Simulation summary

crystal & symmetry & case & theory & result & experiment \\
\hline
PbMg4Ge & No. 123 & - & PET-OMAD-S (machine-learned potential) & shear modulus (Hill average) 29.88 GPa; Young's modulus (Hill average) 72.50 GPa; highest zone-centre vibration of the computed cell 293.9 cm⁻¹; energy of mixing from Mg2Pb and Mg2Ge in the Fm-3m structure 19.57 meV/atom; Poisson's ratio (Hill average) 0.213; longitudinal speed of sound in a polycrystal 4.333 km/s & - \\
ZrSiC2 & No. 186 & - & PET-MAD-S 1.6 (machine-learned potential) & shear modulus (Hill average) 68.46 GPa; Young's modulus (Hill average) 179.3 GPa; elastic constant C11 270.9 GPa; elastic constant C12 80.90 GPa; elastic constant C13 93.04 GPa; elastic constant C33 347.9 GPa & - \\
γ-AlTi & - & - & PET-OMAD-S (machine-learned potential) & shear modulus (Hill average) 62.61 GPa; Young's modulus (Hill average) 157.1 GPa; elastic constant C11 171.3 GPa; elastic constant C12 59.10 GPa; elastic constant C13 83.80 GPa; elastic constant C33 167.8 GPa & AlTi (γ, P4/mmm): shear modulus 70.1 GPa, Young's modulus 175 GPa \\
VNbC & I-4m2 & - & PET-MAD-S 1.6 (machine-learned potential) & shear modulus (Hill average) 83.23 GPa; Young's modulus (Hill average) 217.2 GPa; elastic constant C11 404.5 GPa; elastic constant C12 148.1 GPa; elastic constant C13 97.98 GPa; elastic constant C33 241.8 GPa & - \\
KH & No. 225 & - & PBE & shear modulus (Hill average) 10.62 GPa; Young's modulus (Hill average) 25.40 GPa; elastic constant C11 28.69 GPa; elastic constant C12 6.52 GPa; elastic constant C44 10.32 GPa & - \\
4H-Ag & - & - & EAM (force field) & shear modulus (Hill average) 29.77 GPa; Young's modulus (Hill average) 81.54 GPa; elastic constant C11 150.6 GPa; elastic constant C12 92.61 GPa; elastic constant C13 70.55 GPa; elastic constant C33 168.3 GPa & Ag (Fm-3m): shear modulus 28 GPa (single crystal); Ag (fcc, Fm-3m): Young's modulus 82.7 GPa \\
rock-salt NaBr & No. 225 & - & PBEsol & shear modulus (Hill average) 12.12 GPa; Young's modulus (Hill average) 30.60 GPa; elastic constant C11 45.44 GPa; elastic constant C12 9.45 GPa; elastic constant C44 9.26 GPa; Poisson's ratio (Hill average) 0.262 & shear modulus 11.4 GPa, Young's modulus 29 GPa, C11 40.37 GPa (NaCl type, single crystal, 298 K, adiabatic), C12 9.7 GPa (rock-salt, single crystal, 293 K), C44 9.7 GPa (rock-salt, single crystal, 293 K), Poisson's ratio 0.264 (rock salt, 295 K, Hill average of single-crystal elastic constants, ultrasonic pulse) \\
BaSrNb2O6 & Fm-3m & - & MACE-MPA-0 (machine-learned potential) & shear modulus (Hill average) 72.61 GPa; Young's modulus (Hill average) 189.6 GPa; Poisson's ratio (Hill average) 0.306; longitudinal speed of sound in a polycrystal 6.553 km/s; transverse speed of sound in a polycrystal 3.468 km/s; elastic Debye temperature 479.6 K & - \\
rock-salt MgSe & No. 225 & - & PBEsol & shear modulus (Hill average) 44.38 GPa; Young's modulus (Hill average) 108.5 GPa; elastic constant C11 127.3 GPa; elastic constant C12 33.96 GPa; elastic constant C44 42.92 GPa & - \\
Sn2Hf2SeS7 & No. 1 & - & MACE-MPA-0 (machine-learned potential) & shear modulus (Hill average) 27.02 GPa; Young's modulus (Hill average) 71.62 GPa; highest zone-centre vibration of the computed cell 324.5 cm⁻¹; energy of mixing from HfSnS4 and HfSnSe4 in the Pc structure 7.106 meV/atom; Poisson's ratio (Hill average) 0.325; longitudinal speed of sound in a polycrystal 4.207 km/s & - \\
alpha-Zr & - & - & EAM (force field) & shear modulus (Hill average) 30.83 GPa; Young's modulus (Hill average) 83.63 GPa; elastic constant C11 131.2 GPa; elastic constant C12 83.39 GPa; elastic constant C13 67.00 GPa; elastic constant C33 180.2 GPa & shear modulus 36.1 GPa (low reliability), Young's modulus 98 GPa (hcp), C11 143.4 GPa (single crystal, ultrasonic), C12 72.8 GPa (single crystal, ultrasonic), C13 65.3 GPa (single crystal, 298 K), C33 166 GPa (experimental value quoted from Landolt-Börnstein) \\
rock-salt BaO & - & - & PET-OMAD-S (machine-learned potential) & shear modulus (Hill average) 38.11 GPa; Young's modulus (Hill average) 97.32 GPa; elastic constant C11 132.6 GPa; elastic constant C12 42.67 GPa; elastic constant C44 34.13 GPa & shear modulus 36.7 GPa, C11 121 GPa (rocksalt), C12 48.1 GPa (single crystal, 293 K, ultrasonic), C44 34.4 GPa (rocksalt) \\
RuPdGe & No. 216 & - & PET-OMat-S (machine-learned potential) & shear modulus (Hill average) 53.64 GPa; Young's modulus (Hill average) 145.7 GPa; elastic constant C11 238.8 GPa; elastic constant C12 161.8 GPa; elastic constant C13 113.5 GPa; elastic constant C33 287.9 GPa & - \\
rock-salt ZnO & Fm-3m & at 12 GPa & PET-OMAD-S (machine-learned potential) & shear modulus (Hill average) 84.82 GPa; Young's modulus (Hill average) 227.6 GPa; elastic constant C11 347.1 GPa; elastic constant C12 185.8 GPa; elastic constant C44 87.71 GPa; Poisson's ratio (Hill average) 0.342 & ZnO (P63mc) at ambient pressure: shear modulus 44.3 GPa, Young's modulus 122 GPa (single crystal), Poisson's ratio 0.345 (isotropic average of measured elastic constants) \\
ordered Sr0.75Ca0.25F2 & No. 221 & - & PET-OMAD-S (machine-learned potential) & shear modulus (Hill average) 37.00 GPa; Young's modulus (Hill average) 95.08 GPa; highest zone-centre vibration of the computed cell 361.2 cm⁻¹; energy of mixing from CaF2 and SrF2 in the Fm-3m structure 9.718 meV/atom; Poisson's ratio (Hill average) 0.285; longitudinal speed of sound in a polycrystal 5.455 km/s & - \\
Ti2Li & P63/mmc & - & PET-OMat-S (machine-learned potential) & shear modulus (Hill average) 32.57 GPa; Young's modulus (Hill average) 85.13 GPa; elastic constant C11 111.8 GPa; elastic constant C12 57.76 GPa; elastic constant C13 47.70 GPa; elastic constant C33 132.0 GPa & - \\